First-principles data

compound  symmetry  system  method  remark  result  experiment
CsTl4I5  P4/m  -  r2SCAN+rVV10  -  net moment 0.00 μB/atom  -
monoclinic Ba₂YAlO₅  P2₁/m  -  G0W0 with spin-orbit coupling  -  theoretical band gap 5.79 eV  -
tetragonal MgPb₂S₂Se  I4/mmm  -  r2SCAN+rVV10  doubtful: it includes the strain energy of another functional's geometry  energy of formation -0.95 eV/atom  -
cubic Rb₂SiF₆  Fm3̄m  -  an estimate of Eu²⁺'s light (r2SCAN+U ΔSCF and a learned potential's force constants, scaled to measurement)  -  estimated energy of Eu²⁺'s 5d-4f emission 3.73 eV  -
orthorhombic BiCl₃  Pnma  -  r2SCAN+rVV10  -  volume 26.0 Å³/atom  BiCl3 (Pna21): volume 27.58 Å³/atom (diffraction)
tetragonal Na₂MnSbCl  P4/nmm  -  r2SCAN+rVV10  -  density 3.57 g/cm³; energy above competing phases 39 meV/atom; cohesive energy 3.08 eV/atom  -
NaNO  P-1  -  r2SCANh  -  energy of formation -0.78 eV/atom  -
tetragonal GaBP₂  P4̄m2  under 3 GPa pressure  PBE  -  theoretical band gap 0.29 eV  -
tetragonal LuCr₂Al₄  I4/mmm  double counting: fixed, kelvin: 600  PBEsol+DMFT at 600 K with a fixed double counting, paramagnetic  -  paramagnet's gap by DMFT 0.0 eV; mass enhancement by DMFT 2.1; electronic heat capacity coefficient γ by DMFT, per formula unit 29.3 mJ/(mol K²); paramagnet's largest lasting local moment along one axis by DMFT 1.1 μB; largest instantaneous local moment along one axis by DMFT 2.40 μB  -
tetragonal Co₂ZrSi₂  I4/mmm  -  PBEsol  -  density of states within about 0.2 eV of the Fermi level 0.518 states/eV per atom; shear modulus (Hill average) 117.8 GPa; Young's modulus (Hill average) 295.4 GPa; elastic constant C11 329.5 GPa; elastic constant C12 132.5 GPa; elastic constant C13 132.6 GPa  -
trigonal ordered ZnS₀.₅Se₀.₅  P3m1  +1.6% (0001) biaxial strain, out-of-plane dimension fixed  SevenNet-0 (machine-learned potential)  -  lowest optical phonon at the zone centre (negative if imaginary) 68.22 cm⁻¹  -
cubic TiNi₄Zn₃  Im3̄m  -  PBE  -  volume 12.4 Å³/atom  -
AuGa  -  (001) thin film, approximately 13 Å thick, with Sn on the outermost Ga sites  PBE  doubtful  work function 4.27 eV  -
trigonal NiCuGa  P3m1  -  PET-OMat-S (machine-learned potential)  -  elastic constant C44 37.00 GPa; Poisson's ratio (Hill average) 0.367; longitudinal speed of sound in a polycrystal 4.614 km/s; transverse speed of sound in a polycrystal 2.115 km/s; elastic Debye temperature 304.5 K  -
rhombohedral SCl₄  R3m  -  r2SCAN+D4  -  density 2.11 g/cm³; energy above competing phases 45 meV/atom  -
CaCdI4  P2/m  sheet, 2 layers  PET-MAD-S 1.6+D3(BJ) (machine-learned potential)  -  cleavage energy 0.20 J/m2  -